With DFT (r2SCAN), we obtain for AlGa2Pd2 (P-3m1, No. 164) an E_above_hull of 11 meV/atom, an energy of cohesion of 4.13 eV/atom, a density of states at the Fermi energy of 0.23 per eV per atom, an unrenormalized Sommerfeld coefficient γ0 of 2.75 mJ/(mol K²) and a volumetric mass density of 7.86 g cm⁻³. Calculations on Co4CaP2 (P42/mnm, No. 136) with DFT (r2SCAN) yield an E_above_hull of 94 meV/atom, an energy of cohesion of 4.49 eV/atom, a density of states at the Fermi energy of 0.73 per eV per atom, an unrenormalized Sommerfeld coefficient γ0 of 12.04 mJ/(mol K²) and a volumetric mass density of 6.34 g cm⁻³. Calculations on PdPu (Pnma, No. 62) with DFT (r2SCAN) yield an E_above_hull of 12 meV/atom, an energy of cohesion of 4.28 eV/atom, a density of states at the Fermi energy of 1.19 per eV per atom, an unrenormalized Sommerfeld coefficient γ0 of 5.62 mJ/(mol K²), a volumetric mass density of 12.44 g cm⁻³ and a formation energy with SOC of -0.592 eV/atom. Measurements on it find a density of 12.65 g/cm³ (FeB type, X-ray density, X-ray diffraction). With DFT (r2SCAN), we obtain for Ga2Au2La (I4/mmm, No. 139) an E_above_hull of 34 meV/atom, an energy of cohesion of 4.02 eV/atom, a density of states at the Fermi energy of 0.48 per eV per atom, an unrenormalized Sommerfeld coefficient γ0 of 5.70 mJ/(mol K²), a volumetric mass density of 10.69 g cm⁻³ and a formation energy with SOC of -0.743 eV/atom. Calculations on Cu6Sr2Ge2P3 (I4/mmm, No. 139) with DFT (r2SCAN) yield an E_above_hull of 41 meV/atom, an energy of cohesion of 3.89 eV/atom, a density of states at the Fermi energy of 0.24 per eV per atom, an unrenormalized Sommerfeld coefficient γ0 of 7.3 mJ/(mol K²) and a volumetric mass density of 6.15 g cm⁻³. Calculations on PtNi (Pmmn, No. 59) with DFT (r2SCAN) yield an E_above_hull of 60 meV/atom, an energy of cohesion of 5.24 eV/atom, a density of states at the Fermi energy of 1.11 per eV per atom, an unrenormalized Sommerfeld coefficient γ0 of 5.22 mJ/(mol K²), a volumetric mass density of 15.95 g cm⁻³ and a formation energy with SOC of -0.065 eV/atom. Experiment gives PtNi (P4/mmm) a formation enthalpy of -19 kJ/mol (298 K, calorimetry). Experiment gives Pt0.5Ni0.5 (alloy, disordered fcc, Fm-3m) a Sommerfeld coefficient of 12.81 mJ/(mol K²) (polycrystal, disordered, low-temperature specific heat). With r2SCAN+rVV10, we obtain for Cs2TlAg2Br7 (I4/mmm) an E_above_hull of 40 meV/atom, an energy of cohesion of 2.77 eV/atom, a density of states at the Fermi energy of 0.18 per eV per atom, an unrenormalized Sommerfeld coefficient γ0 of 5.0 mJ/(mol K²), a volumetric mass density of 5.22 g cm⁻³ and a formation energy with SOC of -1.030 eV/atom. With DFT (r2SCAN), we obtain for Nb3O (R-3c, No. 167) an E_above_hull of 142 meV/atom, an energy of cohesion of 6.50 eV/atom, a density of states at the Fermi energy of 0.62 per eV per atom, an unrenormalized Sommerfeld coefficient γ0 of 5.84 mJ/(mol K²) and a volumetric mass density of 8.22 g cm⁻³. Calculations on NiCmO3 (Pnma) with r2SCAN+U yield an E_above_hull of 15 meV/atom, a density of states at the Fermi energy of 0.25 per eV per atom, an unrenormalized Sommerfeld coefficient γ0 of 0.70 ×10⁻⁴ k_B/K per atom, a volumetric mass density of 10.51 g cm⁻³, a total magnetization of 8 μB per formula unit and a formation energy with SOC of -2.349 eV/atom. With DFT (r2SCAN), we obtain for AgRh2Mg3Y3 (P-62m, No. 189) an E_above_hull of 17 meV/atom, an energy of cohesion of 3.99 eV/atom, a density of states at the Fermi energy of 0.65 per eV per atom, an unrenormalized Sommerfeld coefficient γ0 of 13.86 mJ/(mol K²) and a volumetric mass density of 5.63 g cm⁻³. With DFT (r2SCAN), we obtain for Cs4KZn3F12 (Im-3m) an E_above_hull of 12 meV/atom, an energy of cohesion of 3.64 eV/atom, a density of states at the Fermi energy of 0.28 per eV per atom, an unrenormalized Sommerfeld coefficient γ0 of 13.0 mJ/(mol K²) and a volumetric mass density of 4.97 g cm⁻³. Calculations on Ru4NiTi5 (P4/mmm, No. 123) with DFT (r2SCAN) yield an E_above_hull of 17 meV/atom, an energy of cohesion of 6.06 eV/atom, a density of states at the Fermi energy of 0.35 per eV per atom, an unrenormalized Sommerfeld coefficient γ0 of 8.2 mJ/(mol K²) and a volumetric mass density of 8.20 g cm⁻³. Calculations on Pt5NbTi4 (P4/mmm, No. 123) with DFT (r2SCAN) yield an E_above_hull of 14 meV/atom, an energy of cohesion of 6.29 eV/atom, a density of states at the Fermi energy of 0.60 per eV per atom, an unrenormalized Sommerfeld coefficient γ0 of 14.2 mJ/(mol K²), a volumetric mass density of 13.48 g cm⁻³ and a formation energy with SOC of -0.925 eV/atom. Calculations on Sr2GeSi (Amm2, No. 38) with DFT (r2SCAN) yield an E_above_hull of 6 meV/atom, an energy of cohesion of 3.66 eV/atom, a density of states at the Fermi energy of 0.27 per eV per atom, an unrenormalized Sommerfeld coefficient γ0 of 2.52 mJ/(mol K²) and a volumetric mass density of 4.06 g cm⁻³. With DFT (r2SCAN), we obtain for Zr3Si (P42/n, No. 86) an E_above_hull of 24 meV/atom, an energy of cohesion of 6.03 eV/atom, a density of states at the Fermi energy of 1.02 per eV per atom, an unrenormalized Sommerfeld coefficient γ0 of 9.60 mJ/(mol K²) and a volumetric mass density of 6.06 g cm⁻³. With DFT (r2SCAN), we obtain for Sr7Ba6 (R-3m, No. 166) an E_above_hull of 20 meV/atom, an energy of cohesion of 1.90 eV/atom, a density of states at the Fermi energy of 0.77 per eV per atom, an unrenormalized Sommerfeld coefficient γ0 of 23.5 mJ/(mol K²) and a volumetric mass density of 2.83 g cm⁻³. With DFT (r2SCAN), we obtain for Sc3Au2Ga4 (C2/m) an E_above_hull of 16 meV/atom, an energy of cohesion of 4.11 eV/atom, a density of states at the Fermi energy of 0.43 per eV per atom, an unrenormalized Sommerfeld coefficient γ0 of 9.00 mJ/(mol K²), a volumetric mass density of 8.20 g cm⁻³ and a formation energy with SOC of -0.759 eV/atom. Calculations on CdKRb2F6 (P-1, No. 2) with DFT (r2SCAN) yield an E_above_hull of 19 meV/atom, an energy of cohesion of 3.40 eV/atom, a density of states at the Fermi energy of 0.81 per eV per atom, an unrenormalized Sommerfeld coefficient γ0 of 19.2 mJ/(mol K²) and a volumetric mass density of 3.83 g cm⁻³. Calculations on Zn2Pd9Y (P4/mmm, No. 123) with DFT (r2SCAN) yield an E_above_hull of 47 meV/atom, an energy of cohesion of 4.15 eV/atom, a density of states at the Fermi energy of 0.94 per eV per atom, an unrenormalized Sommerfeld coefficient γ0 of 26.5 mJ/(mol K²) and a volumetric mass density of 10.55 g cm⁻³. Calculations on AlPdSc (P-62m, No. 189) with DFT (r2SCAN) yield an E_above_hull of 16 meV/atom, an energy of cohesion of 4.78 eV/atom, a density of states at the Fermi energy of 0.69 per eV per atom, an unrenormalized Sommerfeld coefficient γ0 of 4.92 mJ/(mol K²) and a volumetric mass density of 5.65 g cm⁻³. Calculations on V2La2N5 (C2/m, No. 12) with DFT (r2SCAN) yield an E_above_hull of 70 meV/atom, an energy of cohesion of 5.95 eV/atom, a density of states at the Fermi energy of 0.31 per eV per atom, an unrenormalized Sommerfeld coefficient γ0 of 6.57 mJ/(mol K²) and a volumetric mass density of 6.16 g cm⁻³. Calculations on Ga2CuBa3 (C2/c, No. 15) with DFT (r2SCAN) yield an E_above_hull of 27 meV/atom, an energy of cohesion of 2.93 eV/atom, a density of states at the Fermi energy of 0.70 per eV per atom, an unrenormalized Sommerfeld coefficient γ0 of 9.84 mJ/(mol K²) and a volumetric mass density of 5.11 g cm⁻³. With DFT (r2SCAN), we obtain for SrInGe (P63/mmc) an E_above_hull of 15 meV/atom, an energy of cohesion of 3.27 eV/atom, a density of states at the Fermi energy of 0.26 per eV per atom, an unrenormalized Sommerfeld coefficient γ0 of 1.83 mJ/(mol K²) and a volumetric mass density of 5.40 g cm⁻³. Calculations on AlAuSc4C2 (P-6m2, No. 187) with DFT (r2SCAN) yield an E_above_hull of 101 meV/atom, an energy of cohesion of 5.41 eV/atom, a density of states at the Fermi energy of 0.46 per eV per atom, an unrenormalized Sommerfeld coefficient γ0 of 8.56 mJ/(mol K²), a volumetric mass density of 5.17 g cm⁻³ and a formation energy with SOC of -0.615 eV/atom. Calculations on InTi3Se6 (R-3) with r2SCAN+rVV10 yield an E_above_hull of 52 meV/atom, an energy of cohesion of 4.53 eV/atom, a density of states at the Fermi energy of 0.42 per eV per atom, an unrenormalized Sommerfeld coefficient γ0 of 9.8 mJ/(mol K²) and a volumetric mass density of 4.77 g cm⁻³. With DFT (r2SCAN), we obtain for Au5Cr (Cm, No. 8) an E_above_hull of 42 meV/atom, an energy of cohesion of 3.46 eV/atom, a density of states at the Fermi energy of 0.32 per eV per atom, an unrenormalized Sommerfeld coefficient γ0 of 4.56 mJ/(mol K²), a volumetric mass density of 16.63 g cm⁻³ and a formation energy with SOC of -0.030 eV/atom. Calculations on KBaHg6 (P-6m2) with DFT (r2SCAN) yield an E_above_hull of 17 meV/atom, an energy of cohesion of 1.08 eV/atom, a density of states at the Fermi energy of 0.51 per eV per atom, an unrenormalized Sommerfeld coefficient γ0 of 9.68 mJ/(mol K²), a volumetric mass density of 9.54 g cm⁻³ and a formation energy with SOC of -0.378 eV/atom. With DFT (r2SCAN), we obtain for RhPt2Ga8 (C2/m) an E_above_hull of 87 meV/atom, an energy of cohesion of 4.02 eV/atom, a density of states at the Fermi energy of 0.31 per eV per atom, an unrenormalized Sommerfeld coefficient γ0 of 7.9 mJ/(mol K²), a volumetric mass density of 9.70 g cm⁻³ and a formation energy with SOC of -0.415 eV/atom. Calculations on Nb2RuAu (P4/mmm) with DFT (r2SCAN) yield an E_above_hull of 69 meV/atom, an energy of cohesion of 5.82 eV/atom, a density of states at the Fermi energy of 0.91 per eV per atom, an unrenormalized Sommerfeld coefficient γ0 of 8.56 mJ/(mol K²), a volumetric mass density of 12.07 g cm⁻³ and a formation energy with SOC of -0.193 eV/atom. Calculations on ZnBa3O (Pm-3m, No. 221) with r2SCAN+rVV10 yield an E_above_hull of 52 meV/atom, an energy of cohesion of 3.41 eV/atom, a density of states at the Fermi energy of 0.53 per eV per atom, an unrenormalized Sommerfeld coefficient γ0 of 6.30 mJ/(mol K²) and a volumetric mass density of 5.12 g cm⁻³. Calculations on 2H-niobium diselenide (NbSe2) with r2SCAN+rVV10 yield an E_above_hull of 0.0 meV/atom, an energy of cohesion of 5.07 eV/atom, a density of states at the Fermi energy of 0.33 per eV per atom, an unrenormalized Sommerfeld coefficient γ0 of 2.34 mJ/(mol K²) and a volumetric mass density of 6.21 g cm⁻³. In experiments on it, the Sommerfeld coefficient is 20.49 mJ/(mol K²) and the density is 6.3 g/cm³. With DFT (r2SCAN), we obtain for Ag5Sc6 (Immm, No. 71) an E_above_hull of 85 meV/atom, an energy of cohesion of 3.66 eV/atom, a density of states at the Fermi energy of 0.76 per eV per atom, an unrenormalized Sommerfeld coefficient γ0 of 19.6 mJ/(mol K²) and a volumetric mass density of 5.81 g cm⁻³.